Simulation summary

According to DFT-r2SCAN, CuZnP [R3m] has a σ_abs/V for a small spherical nanoparticle in water at λ = 400–700 nm of 4.1 μm²/μm³ and a σ_abs/V for a small spherical nanoparticle in water at λ = 700–1350 nm of 1.3 μm²/μm³. At the DFT-PBEsol level, wolframite-type ScNbO4 [P2/c] (+2% uniaxial strain along [001], other dimensions held) shows a computed direct gap E_g,dir of 3.442 eV. As measured, unstrained ScNbO4 (monoclinic wolframite-type, P2/c) has a band gap of 4.8 eV (powder, UV-vis diffuse reflectance). According to DFT-r2SCAN, the (116) surface plane of HfCo2Al5 [I4/mmm] has a work function of 4.27 eV. According to r2SCAN+rVV10, BiIn2SbTe4 [P2/m] has a Pugh's ratio B/G of 1.55, a longitudinal sound velocity v_L of 3.22 km s⁻¹, a transverse elastic wave velocity v_t of 1.89 km s⁻¹, an average speed of sound of 2.10 km s⁻¹, a Debye temperature θ_D of 197 K and an amorphous limit of the lattice thermal conductivity of 0.39 W m-1 K-1.